Computed values

According to DFT-PBEsol, Sb_As in NaCl-type NpAs (1 in every 16 substituted) has a lattice constant a of 5.746 Å, a mean distance from the doped site to its 6 nearest neighbours of 2.961 Å and a change in volume per atom of 1.316 %. According to DFT (r2SCAN), ordered BaS0.5Te0.5 (R3m) has a lattice constant a of 4.659 Å, a lattice constant c of 24.39 Å, a density of 4.718 g/cm³ and a mean distance to the nearest neighbour of 3.310 Å. At the DFT (r2SCAN) level, Ir2Pd2CoNi3Si4 (Fmm2) (ordered, space group Fmm2) shows a lattice constant a of 6.985 Å, a lattice constant b of 7.008 Å, a lattice constant c of 12.09 Å, a density of 10.60 g/cm³ and a mean distance to the nearest neighbour of 2.304 Å. At the HSE06+D3 level, the barium samarium indium telluride Ba2SmInTe5 (Cmc21) shows a lattice constant a of 4.505 Å, a lattice constant b of 19.807 Å and a lattice constant c of 13.930 Å. As measured, it has a = 4.535, b = 20.151, c = 14.086 Å (153 K, diffraction, on the paper's own axes).